C2HK5N4 [P4/ncc, #130] by r2SCAN+rVV10 -> energy of formation -0.6 eV/atom
rutile-type SiO2 by B3PW91 -> calculated smallest direct gap 7.881 eV; vs experiment: optical gap 8.75 eV (single crystal, 290 K, optical absorption threshold)